Simulation summary

At the r2SCAN meta-GGA level, Al3ZnCa2 [Cm, monoclinic] (remark: metallic, and in good metals electrons carry most of the heat) shows a bulk over shear modulus of 1.40, a longitudinal sound speed of 6.09 km/s, a transverse sound speed of 3.69 km/s, a mean sound speed of 4.07 km/s, a Debye temperature of 433 K and a minimum lattice thermal conductivity of 0.95 W/(m K).

At the PBEsol+D3(BJ) level, Pb3BaO4 [Cmmm, orthorhombic] (remark: doubtful: it includes the strain energy of another functional's geometry) shows a formation energy of -1.50 eV per atom.

According to r2SCAN meta-GGA, AuCu7Pt4 [P-3m1, trigonal] has a mean Bader basin volume (Pt) of 16.4 Å³, a mean Bader basin volume (Cu) of 11.4 Å³ and a mean Bader basin volume (Au) of 16.6 Å³.

At the LAK level, HfSnPt2S8 [C2/m] (C2/m order with 67% unlike pairs) shows a calculated band gap of 0.98 eV.

At the r2SCAN meta-GGA level, a neutral Sn-on-As antisite in CuSnAsS4 [Imma] (28-atom cell) shows a mean outward shift of the defect site's first shell of neighbours of 0.015 Å and a largest shift of a host atom of 0.057 Å.

At the r2SCAN+rVV10 level, YKFr2I6 [Fm-3m, cubic] shows a volume of 49.1 Å³ per atom.

At the GFN1-xTB (tight binding) level, B8 AlAs (remark: doubtful: it relaxed to a cell whose proportions differ from the given one's by over 8%; without LO-TO splitting) shows a highest zone-center phonon of 282 cm⁻¹. Measurements on AlAs (zinc blende, F-43m) find a highest zone-centre phonon of 363 cm⁻¹ (Raman).

According to r2SCAN+rVV10, the (100) surface of orthorhombic Sb2Se3 [Pnma] (ending in Se over Sb, from the bulk band edges) has a surface ionization energy of 5.31 eV. In the lab, it shows a surface ionisation energy of 5.13 eV (orthorhombic, Pbnm setting, (100) face, XPS valence band edge and secondary electron cut-off).

According to PBEsol+DMFT at 600 K with a fixed double counting, Ga3Fe2Mn [Cmmm, orthorhombic] (double counting: fixed, bands: pbesol, kelvin: 600, wavelength: 5000) has a paramagnet's gap in DMFT's optics of 0.0 eV, a reflectance at 5000 nm by DMFT of 82 %, an absorption coefficient at 5000 nm by DMFT of 24.7 per μm, a weight of the conductivity under 0.5 eV by DMFT, as a share of the bands' of 43 %, a solar absorptance of a metal's flat surface by DMFT of 44.2 % and a daylight transmittance of a metal's 10 nm film by DMFT of 24 %.

According to r2SCAN meta-GGA, In3La5 [I4/mcm, tetragonal] has a states at the Fermi level per eV per atom of its element (La 5d) of 0.79, a states at the Fermi level per eV per atom of its element (La 4f) of 0.080, a states at the Fermi level per eV per atom of its element (In 5s) of 0.022 and a states at the Fermi level per eV per atom of its element (In 5p) of 0.53.

At the r2SCAN+D4 level, HfSe3 [P2_1/m, monoclinic] shows an energy of a vacancy of Se in a face of 0.34 eV.

At the r2SCAN meta-GGA level, Fe3Al2Si3 [P-1] (at 300 K) shows a lattice thermal conductivity of 11 W/(m K), an isotopically pure lattice thermal conductivity of 11 W/(m K), a lattice thermal conductivity in 100 nm grains of 7.2 W/(m K), a lattice thermal diffusivity of 4.0 mm²/s, an isochoric heat capacity of 2.85 MJ/(m³ K) and a heat capacity weighted anharmonic linewidth percent of frequency of 0.76.

At the r2SCAN with HSE06 band edges level, a Cu monovacancy (V_Cu) in chalcopyrite CuBSe2 (in the growth that favours it most) shows a formation energy with Fermi level at valence band top (charge 0) of 0.25 eV and a formation energy with Fermi level at valence band top (charge -1) of 0.32 eV.

According to r2SCAN+D3(BJ), orthorhombic CaGeO3 perovskite (-0.75% biaxial strain in the (100) plane) has a static dielectric constant of 16.4. In experiments on CaGeO3 (perovskite, Pnma), the static permittivity is 25 (approximate, decompressed high-pressure phase, infrared reflectivity).

According to r2SCAN+rVV10, NpBiLi2Te4 [P2/m, monoclinic] has a volume of 29.6 Å³ per atom.

At the HSE06 hybrid DFT level, ScLa5O9 [Cm, monoclinic] shows a calculated band gap of 5.29 eV.

At the r2SCAN meta-GGA level, AlZnZr2 [I4/mmm, tetragonal] shows a resistivity times mean free path along worst axis of 26.4 ×10⁻¹⁶ Ω m².

At the r2SCAN+rVV10 level, Rb3H2I3 [P-1, triclinic] shows a hole mass (at 8° from a) of 0.91 m_e, a hole mass (at 17° from the normal to the ac plane) of 4.7 m_e and a hole mass (normal to the ab plane) of 6.6 m_e.

At the r2SCAN+rVV10 with HSE06 band edges level, In at the Cd position (In_Cd) in ordered Hg0.25Cd0.75S [P-43m, cubic] shows a transition level above valence band (+1/0) of 1.65 eV and a transition level below conduction band (+1/0) of 0.01 eV.

According to HSE06 hybrid DFT, wurtzite-derived Mg2PN3 (-1.2% biaxial strain in the (100) plane) has a volume of 10.5 Å³ per atom. In the lab, unstrained Mg2PN3 (Cmc21) shows a volume of 10.87 Å³/atom (diffraction).

At the r2SCAN+U level, NaCu3F7 [C2/c] shows an energy above hull of 4 meV/atom and a density of 4.42 g/cm³.

At the r2SCAN meta-GGA level, AlPtCoTi [F-43m, cubic] shows a formation energy of -0.88 eV per atom.

At the PBEsol with spin–orbit coupling level, CaPb3 [Pm-3m] shows a phonon-limited resistivity at 300 K of 43.0 μΩ cm.

According to a dielectric-dependent hybrid with spin–orbit coupling, the KTaO3/LaGaO3 heterojunction, strained to KTaO3 (001) has a hole barrier from the first layer into the second of -0.059 eV, a calculated first layer's gap of 3.775 eV and a calculated second layer's gap of 5.462 eV.